Simulation summary

1. K3NpS6Zr2 in C2/m, No. 12: HSE06 hybrid DFT calculated band gap 0.0 eV
2. ClCsO4 in I41/amd, No. 141: HSE06 hybrid DFT calculated band gap 7.7 eV
3. Sc6Ru5 in Immm: r2SCAN meta-GGA calculated band gap 0.0 eV
4. Ba2CoCuN2 in Pmmm, No. 47, at the lattice parameters of Ca2CoCuN2: HSE06 hybrid DFT calculated band gap 0.0 eV
5. As9Si13 in P2/m, No. 10: HSE06 hybrid DFT calculated band gap 1.6 eV
6. Te2V in R-3m, No. 166: HSE06 hybrid DFT calculated band gap 0.1 eV
7. Hg2Mg3Se5 in I-4m2, No. 119: r2SCAN meta-GGA calculated band gap 1.0 eV
8. AuCuZr in P-6m2, No. 187, (11-20) face, 13.4-Å-thick slab: HISS calculated band gap 0.0 eV
9. F2InMoO in P4/mmm, No. 123: r2SCAN meta-GGA calculated band gap 0.0 eV
10. C13H13AgN2O2S in P-1, No. 2: HSE06 hybrid DFT calculated band gap 3.6 eV
11. Ga2Ni in P4/mmm, No. 123: HSE06 hybrid DFT calculated band gap 0.0 eV
12. BaHgSe2 in Pmc21, No. 26: revPBE calculated band gap 1.0 eV; vs experiment: band gap 1.56 eV (optical diffuse reflectance spectroscopy)